The first ionization potential is 589 kJ/mol for thallium, 581 kJ/mol for holmium, 614 kJ/mol for Es and 605 kJ/mol for neptunium.